DFT results

Formula; Space group; Case; Functional; Remark; Result
Nb6NiCu; I4/mmm; -; r2SCAN; -; "Drude plasma frequency 4.35 eV; root-mean-square Fermi velocity 3.45 ×10⁵ m/s; λ × ρ0 10.3 ×10⁻¹⁶ Ω m²; lowest plasma frequency ωp 3.56 eV; max. plasma freq. 4.69 eV; ρ × λ (best axis) 8.88 ×10⁻¹⁶ Ω m²"
K2IBr; R-3m; -; r²SCAN+rVV10; -; "rms vibrational amplitude of potassium in the c direction at 298 K 0.172 Å; rms displacement of K perpendicular to c at 298 K 0.172 Å; rms vibrational amplitude of iodine in the c direction at 298 K 0.168 Å; rms displacement of I perpendicular to c at 298 K 0.169 Å; rms vibrational amplitude of bromine in the c direction at 298 K 0.170 Å; rms displacement of Br perpendicular to c at 298 K 0.168 Å"
amorphous Si₂₀.₂La₁₁.₂Zr₇.₄O₃₉.₈N₂₁.₄; -; -; r²SCAN with HSE06's shift; a learned potential made the glass; "theoretical E_Tauc 4.15 eV; refractive index at 633 nm 2.028"
α-UOF₄; -; CB electrons; r²SCAN+SOC; The electrons are so heavy that they may hop rather than move in bands, which the calculation assumes; "Seebeck coefficient at 900 K and a carrier concentration of 1e+18 cm⁻³ -887 μV K⁻¹; Seebeck coefficient at 900 K and a carrier concentration of 1e+19 cm⁻³ -688 μV K⁻¹; Seebeck coefficient at 900 K and a carrier concentration of 1e+20 cm⁻³ -490 μV K⁻¹; Seebeck coefficient at 900 K and a carrier concentration of 1e+21 cm⁻³ -291 μV K⁻¹"
MgPd₅Ga; P4/mmm; -; r2SCAN; -; "Mg-site Vzz 0.00 ×10²¹ V/m²; Ga-site Vzz -0.47 ×10²¹ V/m²; (Vxx − Vyy)/Vzz at the Ga site 0.00; magnitude of e²qQ/h at the Ga site 1.93 MHz; maximum gallium nuclear quadrupole resonance (NQR) frequency 0.963 MHz"
TaVN; P31m; -; PBEsol; -; "minimum optical phonon frequency ω_min at the Γ point (imaginary modes negative) 140.1 cm^-1; ρph(300 K) in the ab plane 36.94 micro-ohm cm; phonon-limited electrical resistivity ρc at 300 K 25.32 micro-ohm cm; total EPC strength λ 0.327; electron mean free path at 300 K 5.277 nm"
La₃YAs₄; Cmmm; -; r2SCAN; -; minimum optical phonon frequency ω_min at the Γ point (imaginary modes negative) 80.45 cm^-1
V5Te4; C2/m; -; HSE06; -; "hole effective mass along the heaviest direction 0.94 m₀; effective hole mass for density of states calculations 0.28 m₀; VB effective density of states at 300 K 3.7e+18 per cm³"
MgGa₂GeN₄; I4̄2m; (101) slab, half a layer of Mg termination above N, from the bulk band edges; r2SCAN; -; surface ionization energy 5.6 eV
Ba2SrSn3O9; Cmmm; -; SCAN; doubtful: it includes the strain energy of another functional's geometry; enthalpy of formation -2.5 eV/atom
antiperovskite Sr3SnO; Pm-3m; electrons; HSE06+SOC; -; "maximum PF/τ at 300 K 3.0 ×10¹⁰ W/(m K² s); maximum PF/τ at 600 K 9.8 ×10¹⁰ W/(m K² s); maximum PF/τ at 900 K 18 ×10¹⁰ W/(m K² s)"
Sc₄Ni₂In₃Si; Pmm2; -; r2SCAN; -; enthalpy of formation -0.6 eV/atom
ZrTiTa₂Co₂; Cmme; 2 + 2 superlattice; r2SCAN; -; average distance between Ti and its 15 nearest neighbours 2.959 Å
SrAl₂SiO₃N₂; P2₁2₁2₁; -; PBEsol ΔSCF, scaled to measurement; -; estimated lowest 4f→5d absorption energy of Ce³⁺ 3.98 eV
ZrSi3CGe3; R3m; -; MACE-MPA-0 (machine-learned potential); -; minimum optical phonon frequency ω_min at the Γ point (imaginary modes negative) 33.38 cm^-1
CaMn(CO₃)₂; R3̄; (011̄2) slab, half a layer of O termination above half a layer of C₂O₂, half a layer of O and CaMn; r²SCAN+U; -; γ_surf 0.7 J m-2
Ti₄AgGaC₂; P6₃/mmc; -; r2SCAN; -; "spectral position of the reflectivity minimum 410 nm; reflectance at the dip 39 %"
Ra2PuN3; Cmcm; -; r2SCAN; -; me* 0.77 m₀
SrPdAgAs₂; P4/nmm; -; r²SCAN-L; -; theoretical bandgap 0.0 eV
La₂CuAl₇; P4mm; -; r²SCAN+rVV10; -; volume per atom 20 Å3/atom
FrCuSb₂S₄; C2/c; -; r²SCAN+rVV10; -; occupied S 3p band centre relative to the VBM -3.02 eV
CoGaAl; Cmmm; -; r2SCAN; -; "mass per unit volume 6.09 g/cm³; decomposition energy (negative if stable) 59 meV atom⁻¹; cohesive energy 4.02 eV/atom; density of states at the Fermi level 0.27 per eV per atom"
Fe5Al6; Immm; (123) surface, ending in Fe2Al3 over Fe; r2SCAN; -; γ_surf 1.7 J m-2
RhInGe; P6̄2m; -; r2SCAN; -; "hyperbolic window width 0.00 eV; mean imaginary dielectric constant ε₂ due to interband transitions at wavelengths of 800 to 2500 nm 52"